Calculated properties

Within TPSS, a freestanding sheet of BiSb3S2Te4 is found to have a calculated band gap of 0.8 eV.

tetragonal PbTiO3 in P4mm (-2% biaxial strain in the (001) plane) was studied in PBEsol, where its volume equals 13 Å³/atom. As measured, unstrained PbTiO3 (P4mm) has a volume of 12.66 Å³/atom (90 K, diffraction).

AlSi2O8P in P1, #1 was studied in r2SCAN, where its density equals 2.36 g/cm³, its energy above competing phases equals 69 meV/atom and its cohesive energy equals 6.13 eV/atom.

AsSeI in P3m1, #156 was studied in r2SCAN, where its density equals 5.16 g/cm³, its energy above competing phases equals 52 meV/atom and its cohesive energy equals 2.35 eV/atom.

Within PBEsol, TcZr6Sb2 in P-62m, #189 is found to have a resistivity at 300 K of a square wire 8 nm wide of 76.8 μΩ cm.

A freestanding sheet of BiLiCl2Br2 in Cmmm, #65 (layer count 1) was studied in PBE+D3(BJ), where its cleavage energy equals 0.2 J/m2.

Within r2SCAN, MnNiCu in P4mm is found to have a volume of 12 Å³/atom.

Within r2SCAN, CuPtSr2As2 in P-6m2, #187 is found to have a calculated band gap of 0.0 eV.

Within r2SCAN, NbRb2SbO6 in Fm-3m, #225 is found to have a density of 6.12 g/cm³, an energy above competing phases of 66 meV/atom and a cohesive energy of 4.92 eV/atom.

Pt5PbGe in P4/mmm was studied in isotropic Eliashberg theory in PBEsol, where its superconducting temperature by isotropic Eliashberg theory equals 0.0 K.

Within r2SCAN, MoS2: monolayer MoS2 with 1 Cl, 1 N and 1 H added, and 1 S removed, structure a8aef5 is found to have an energy from the start of -6.15 eV.

Within r2SCAN+U fit to orders, MnBaF4 in Cmc2_1, #36 is found to have a magnon bandwidth by the fit to orders of 6 meV, a Curie-Weiss temperature by the fit to orders of -60 K, a magnon speed by the fit to orders of 3.1 km/s and a mean-field Néel temperature by the fit to orders of 59 K. Experiment gives it a Curie-Weiss temperature of -40 K.